Formula; Symmetry; experiment; Method; Vibrationally corrected HSE06 volume V at T = 300 K [Å³ per atom]; Fraction of the positive contribution to thermal expansion canceled by modes with negative Grüneisen parameters at 300 K (HSE06) [%]
Ca2PbSi3O9; P-1; volume = 13.24 Å³/atom (diffraction); first-order quasi-harmonic phonons in HSE06 (with r2SCAN's k-mesh correction); 13.47; 0.00